Table 1. Atomic electron affinity of some elements
Element	EA (eV)
cesium	0.47
rubidium	0.49
chromium	0.68
iodine	3.06